Table 3. First electron affinity of some elements
Element	EA (eV)
cobalt	0.66
nickel	1.16